Q: What does r2SCAN give for CrFeKS3 (P21/m)?
A: The net magnetization is 0.17 μ_B/atom.

Q: What does r2SCAN give for AuGaTe2 (I-42d) (on the lattice of AgGaTe2)?
A: The lowest zone-center optical phonon frequency (negative if imaginary) is 19.00 cm^-1.

Q: What does r2SCAN give for SnAl2Sr3Si (Imm2)?
A: The plasma energy ħω_p is 2.30 eV, the RMS Fermi velocity is 4.60 ×10⁵ m/s, the resistivity–mean free path product (ρλ) is 44.9 ×10⁻¹⁶ Ω m², the ħω_p,min is 0.82 eV, the maximum Drude plasma frequency is 2.92 eV and the ρ_0λ along the best axis is 26.3 ×10⁻¹⁶ Ω m².

Q: What does r2SCAN+U give for CrInNa2O4 (P2/m)?
A: The V_zz(In) is 6.27 ×10²¹ V/m², the EFG asymmetry parameter η at the In site is 0.40, the magnitude of C_Q(In) is 117 MHz, the highest-frequency In NQR line is 19.2 MHz, the V_zz(Cr) is 1.38 ×10²¹ V/m² and the EFG asymmetry parameter η at the Cr site is 0.36.

Task: estimate the HSE06+D3(BJ) result for GaYTe3 (Cmc21).
Answer: highest Γ-point phonon frequency of the simulation cell 234.8 cm^-1

Task: estimate the PBEsol+D3(BJ) result for InAl4P5 (Cm).
Answer: formation energy -0.43 eV per atom

Q: What does MACE-MPA-0 (machine-learned potential) give for AlNiRuMn (F-43m)?
A: The formation energy is -0.38 eV per atom.

Task: estimate the r2SCAN result for a neutral Al monovacancy in Al7YN8 (Cm) (Wyckoff position 2a at (0.51, 0, 0.02), Al-rich limit).
Answer: defect formation enthalpy ΔH_f 7.39 eV

Q: What does r2SCAN, of the electrons alone, at long wavelengths give for DyAlO3 (Pnma)?
A: The linear birefringence is 0.035 and the refractive index (RI) is 1.966.

Task: estimate the BEEF-vdW result for Sn4PbSe5 (R-3m).
Answer: atomic volume 29.2 Å^3/atom

Q: What does r2SCAN give for CrBaF6 (R-3m)?
A: The atomic volume is 13.9 Å^3/atom.
In the lab, it shows a volume of 13.83 Å³/atom (diffraction).

Q: What does r2SCAN give for Zr4SiC3 (P63/mmc)?
A: The r2SCAN resistivity of a square wire of width 8 nm at 300 K, including any spin-orbit correction is 46.5 μΩ cm, the r2SCAN Drude scattering time τ of electrons at 300 K, including any SOC correction is 9.3 fs, the phonon-limited resistivity at 77 K from the Ziman formula (r2SCAN, including any spin-orbit correction) is 4.13 μΩ cm, the plasma frequency (r2SCAN, with any SOC correction) is 4.23 eV, the temperature coefficient of the phonon-limited resistivity at 300 K (r2SCAN, with any spin-orbit correction) is 0.402 % per K and the maximum-to-minimum directional resistivity ratio from r2SCAN with any spin-orbit coupling correction is 1.16.